{"formula": "Mg3WO6", "sg": "P2_1/c", "case": "(11-1)-oriented surface", "xc": "DFT (r2SCAN)", "surface energy [J/m2]": 1.26}
{"formula": "Y3InO6", "sg": "Cmc2_1", "xc": "DFT (r2SCAN)", "remark": "without LO-TO splitting", "top optical phonon [cm-1]": 617}
{"formula": "Rb2NdPuO6", "sg": "Fm-3m", "xc": "r²SCAN shifted to the HSE06 gap", "onset of direct absorption at 10 per μm [eV]": 3.28, "direct absorption at 589 nm [per μm]": 0.00, "efficiency of an ideal solar cell 0.5 μm thick by direct absorption [%]": 2.5}
{"formula": "EuIrGe3", "sg": "I4mm", "xc": "DFT-PBEsol", "lattice constant a [Å]": 4.385, "lattice constant c [Å]": 10.011, "experimental value": "a = 4.43, c = 10.041 Å (tetragonal BaNiSn3-type, powder XRD)"}
{"formula": "orthorhombic LaLuO3", "xc": "r²SCAN shifted to the HSE06 gap", "refractive index at 589 nm (along a)": 2.01, "refractive index at 589 nm (along b)": 1.99, "refractive index at 589 nm (along c)": 2.03}
{"formula": "chalcopyrite MgSiAs2", "sg": "I-42d", "case": "(100) plane strained biaxially by -1.5%", "xc": "SCAN", "median energy of the optical transitions [eV]": 4.575, "energy relative to the unstrained cell [meV/atom]": 3.433, "mean in-plane stress, positive in tension [GPa]": -1.567}
{"formula": "InAl5PAs5", "sg": "Pmm2", "xc": "DD-r²SCANH", "calculated smallest direct gap [eV]": 2.224}
{"formula": "monoclinic ZrO2", "sg": "P2_1/c", "case": "(La_Zr–Ca_Zr) defect complex", "xc": "hybrid DFT (HSE06)", "remark": "the host may rearrange around Ca_Zr–La_Zr(0); the host may rearrange around Ca_Zr(0)", "binding energy (positive if they attract) (between neutral defects) [eV]": 0.75}